Task: estimate the GGA-PBEsol result for AlB2-type TiB2 (P = 4.5 GPa).
Answer: DOS within ~0.2 eV of EF 0.127 states/eV per atom, Drude plasma energy ħω_p averaged over directions 3.611 eV, Drude ħω_p (ab-plane component) 3.719 eV, intraband plasma energy for polarisation parallel to the c axis 3.386 eV, direction-averaged ρλ 22.92 10⁻¹⁶ Ω m² and in-plane ρλ product 21.04 10⁻¹⁶ Ω m²

Q: What does GGA-PBEsol give for monoclinic Hf2Zr2CN3 in Cm, No. 8 (superlattice with 4/4 periodicity)?
A: The ΔEf is -1.8 eV per atom.

Task: estimate the r2SCAN+rVV10 result for CsTlTe3 in Imm2.
Answer: V/N 39 Å³ per atom

Q: What does r²SCAN give for orthorhombic Sc3CoC4 in Immm, No. 71?
A: The computed electronic band gap is 0.0 eV.
As measured, Sc3CoC4 (Immm) has a band gap of 0 eV (a metal, no gap).

Q: What does r2SCAN+rVV10 give for monoclinic TlTaCl6 in C2/c, No. 15?
A: The magnetization M is 0.0 μB per atom.

Q: What does diffusion Monte Carlo on cohesion (with LDA's fixed nodes) give for SrAlSiH in P3m1?
A: The DMC atomization energy per atom is 3.51 eV per atom.

Task: estimate the GGA-PBEsol result for orthorhombic HgZnSeTe in Pmm2, No. 25.
Answer: shear modulus (VRH average) 18.27 GPa, VRH-averaged elastic modulus E 48.94 GPa, ν (Hill average) 0.340, aggregate compressional wave velocity VP 3.291 km s⁻¹, transverse acoustic velocity vT in polycrystalline form 1.622 km s⁻¹ and Debye temperature derived from elastic moduli 178.0 K

Q: What does revPBE give for WSi in Pm-3m?
A: The V/N is 14 Å³ per atom.

Q: What does r2SCAN+rVV10 give for orthorhombic CsV2F7 in Cmcm, No. 63?
A: The density ρ is 3.92 g cm⁻³, the decomposition energy (negative if stable) is 17 meV atom⁻¹ and the cohesive energy of the solid is 4.98 eV per atom.

Q: What does r2SCAN+rVV10 give for RbSnS4 in P21/c?
A: The density ρ is 3.29 g cm⁻³, the decomposition energy (negative if stable) is -11 meV atom⁻¹ and the cohesive energy of the solid is 3.48 eV per atom.
Experiment gives it a density of 3.29 g/cm³ (α, monoclinic, calculated from X-ray cell).

Task: estimate the r2SCAN+U result for orthorhombic ScUO3 in Pnma, No. 62.
Answer: ΔEf -3.6 eV per atom

Task: estimate the r²SCAN result for TaWCu2 in Fm-3m.
Answer: computed electronic band gap 0.0 eV

Task: estimate the r²SCAN result for La3BS6 in Cmc21.
Answer: density ρ 4.15 g cm⁻³, decomposition energy (negative if stable) 78 meV atom⁻¹ and cohesive energy of the solid 5.53 eV per atom

Task: estimate the PBE+SOC result for CsCl-type TiRu.
Answer: computed electronic band gap 0.0 eV
In experiments on TiRu (Pm-3m), the band gap is 0 eV (B2, a metal, no gap).

Q: What does r²SCAN give for tetragonal Gd5Ru2P5 in I4/mmm, No. 139 (remark: the magnetic order is undecided)?
A: The magnetization M is 3.0 μB per atom.

Q: What does GGA-PBE give for a (111) surface slab of Co (thickness t ≈ 10 Å) (remark: doubtful: a missing or small moment may come from starting with too little spin, or none)?
A: The DOS within ~0.2 eV of EF is 2.564 states/eV per atom.

Task: estimate the GGA-PBEsol result for CsCl-type LiAg in Pm-3m, No. 221 (+2% (110) biaxial strain, out-of-plane dimension fixed).
Answer: minimum optical phonon frequency ω_min at the Γ point (imaginary modes negative) 309.9 cm⁻¹

Q: What does GGA-PBE give for the (100) surface of orthorhombic Ag2Tl2AsCl in Pmn2_1, No. 31 (9.2 Å thick)?
A: The surface EA is 3.7 eV.

Task: estimate the r2SCAN+rVV10 result for spinel MgV2O4.
Answer: maximum local magnetic moment 1.46 Bohr magnetons, spontaneous magnetization 0.00 T and energy advantage of parallel spin alignment over the best alternative arrangement -14 meV per magnetic atom
As measured, MgV2O4 (Fd-3m) has an ordered moment of 0.47 μB (for V, the component along c, at a low temperature, by neutron diffraction, on a single crystal).

Q: What does r2SCAN+rVV10 give for orthorhombic Zn(NH3)CN2 in P2_12_12_1, No. 19?
A: The bulk elastic modulus is 24 GPa.

Task: estimate the HSE result for orthorhombic AgAuSe in Cmme, No. 67.
Answer: V/N 28 Å³ per atom

Task: estimate the r²SCAN result for L21 Pd2MnGe.
Answer: maximum local magnetic moment 4.11 Bohr magnetons, spontaneous magnetization 0.85 T, unsigned degree of spin polarisation at EF 6 % and energy advantage of parallel spin alignment over the best alternative arrangement 29 meV per magnetic atom
Experiment gives Pd2MnGe (Fm-3m) a saturation moment per atom of 0.8 μB.

Q: What does HSE give for monoclinic Sr2CaMgSi2 in P2_1/m, No. 11?
A: The computed Eg^dir is 0.42 eV.

Q: What does r2SCAN+D4 give for rhombohedral Ge2O3Cl2 in R-3, No. 148?
A: The ΔEf is -1.5 eV per atom.